First-principles data

We ran r2SCAN on Fe₄Ni₁₅Al (#123) and found that its m(Al) is -0.04 μ_B.
When Al₆As₅Sb (#156) is calculated with PBEsol (remark: doubtful), the direction-averaged optical dielectric constant is 10.12, the directionally averaged lattice thermal conductivity κ_L at 300 K is 33.00 W/m·K, the lattice thermal conductivity perpendicular to the c axis at 300 K is 38.90 W/m·K, the c-axis lattice thermal conductivity at 300 K is 21.20 W/m·K, the mean phonon thermal conductivity κ_ph at 300 K, excluding phonon-isotope scattering is 33.21 W/m·K and the orientationally averaged refractive index in the long-wavelength limit is 3.181.
We ran HSE06 on Zr at the W position in non-crystalline O-W (25 at.% W, balance O) (averaged over sites) (remark: this method failed its lab check; a learned potential made the glass) and found that its ε(0/-) − E_v is 2.39 eV, its E_c − ε(0/-) is 1.38 eV, its ε(-/2-) − E_v is 1.67 eV, its E_c − ε(-/2-) is 2.10 eV, its ε(0/2-) − E_v is 2.03 eV and its E_c − ε(0/2-) is 1.74 eV.
We ran r2SCAN on CaLaScHfO₆ (#4) and found that its E_form is -3.74 eV atom⁻¹.
We ran r2SCAN on Cu₂CdSnTe₄(001) (#121) and found that its surface ionization potential (IP) is 4.84 eV.
We ran r²SCAN with the gap of HSE06, with independent particles on calcium titanium oxide (CaTiO₃) (#148) and found that its k_film(532 nm) is 0.00 and its n_film(532 nm) is 2.08.
We ran r2SCAN on LuCuS₂ (#62) and found that its phonon cut-off frequency ν_max is 372 cm⁻¹, its highest LO phonon frequency at Γ is 372 cm⁻¹, its arithmetic mean of the phonon frequencies is 178 cm⁻¹, its equivalent Debye temperature for the first phonon frequency moment is 341 K, its maximum phonon gap width Δω_max is 43 cm⁻¹ and its vibrational zero-point energy is 33.1 meV per atom.
We ran r2SCAN on La₂RuPd₃Ge₄ (#115) and found that its electric field gradient V_zz at La is 2.27 ×10²¹ V/m², its lanthanum electric field gradient (EFG) asymmetry parameter is 0.89, its unsigned quadrupole coupling constant (QCC) of La is 11.3 MHz, its highest ν_NQR(La) is 2.22 MHz, its electric field gradient V_zz at Ru is -2.78 ×10²¹ V/m² and its ruthenium electric field gradient (EFG) asymmetry parameter is 0.00.
We ran r2SCAN on K5NaO3 (C2/m) and found that its E_form is -1.11 eV atom⁻¹.
We ran r2SCAN on Sr2MgAl (Fm-3m) and found that its unscreened Drude ħω_p is 4.05 eV, its lowest plasmon excitation energy is 10.06 eV, its −ε_1/ε_2 at 633 nm is 0.27, its solar absorptance of an opaque sample is 39 %, its VLT (10 nm film) is 27 % and its average interband contribution to Im(ε) in the 800–2500 nm range is 21.
We ran r2SCAN on Zr₉V₄S (#63) and found that its cell volume per atom is 19.9 Å^3/atom.
We ran r2SCAN on molybdenum difluoride dioxide (MoO₂F₂) (#161) and found that its crystallographic density D_x is 3.57 g/cc, its energy relative to the most stable decomposition products is 24 meV per atom and its crystal binding energy relative to isolated atoms is 5.01 eV atom⁻¹. Experiment gives MoO2F2 (phase not stated) a density of 3.494 g/cm³ (298 K).
We ran r2SCAN on BAsSe₄ (#82) and found that its electronic band gap at the r2SCAN level without SOC is 0.61 eV.
When CaMg₉Rh₂ (#141) is calculated with r2SCAN, the width of the hyperbolic frequency range is 0.00 eV and the average interband contribution to Im(ε) in the 800–2500 nm range is 55.
We ran r²SCAN+rVV10 on Pm-3m NbIr3(110) on Cmcm Pd3S(110) and found that its W_sep is 4.36 J/m², its closest atomic contact across the interface is 2.37 Å and its Φ(film) − Φ(substrate) is -1.27 eV.
When In₅Ge (#65) is calculated with r2SCAN, the calculated VBM–CBM gap is 0.00 eV.
We ran r2SCAN on rhombohedral potassium niobium oxide (biaxial ε_∥ = +2.4%, (11-20) plane) and found that its cell volume per atom is 13.5 Å^3/atom. In the lab, unstrained KNbO3 (P4mm) shows a volume of 12.98 Å³/atom (diffraction).
We ran r2SCAN on ordered Sr₁.₅Ca₀.₅Ge(010) (#72) (Sr termination above Ge, from the bulk band edges) and found that its surface ionization potential (IP) is 2.29 eV.
We ran HSE06+D3 on germanium diselenide (GeSe₂) (#164) and found that its E_form is -0.19 eV atom⁻¹. When GeSe2 (phase not stated) is measured, the formation enthalpy is -93.2 kJ/mol (single crystal, 298.15 K, mean of two discrepant calorimetric methods, uncertainty 12 kJ/mol, fluorine combustion).
We ran r2SCAN on Mn₃Sc₃Se₈ (#166) and found that its electron effective mass for density of states calculations is 1.9 m_e, its effective density of states in the conduction band at 300 K is 6.4e+19 per cm³, its splitting between the lowest CB and the next like-spin CB is 1.24 eV, its hole effective mass m_p* is 1.4 m_e, its hole DOS effective mass is 2.1 m_e and its valence band effective density of states N_v at 300 K is 7.6e+19 per cm³.
We ran r2SCAN on Cd on Ga's site next to a vacancy of Ga in wurtzite GaN (P63mc) (remark: Cd_Ga–v_Ga(+1) can rearrange into a lower defect; the host may rearrange around Cd_Ga–v_Ga(+1); Cd_Ga–v_Ga(0) can rearrange into a lower defect; the host may rearrange around Cd_Ga–v_Ga(0); Cd_Ga–v_Ga can rearrange into a lower defect) and found that its ε(+/0) − E_v is 0.46 eV.
When KAgScCl6 (C2) is calculated with r²SCAN+rVV10, the magnetic moment per atom is 0.00 μ_B/atom.
When a (101) slab of Hg-1212 (Hg-1212) (CuO termination above Ba) is calculated with r2SCAN, the on-site magnetic moment μ of the outermost Cu atoms is 0.46 μ_B.
We ran HISS on Pt3S8 (R-3) and found that its D(E) averaged from about 0.4 eV below to about 0.4 eV above E_F is 0.274 states/eV per atom.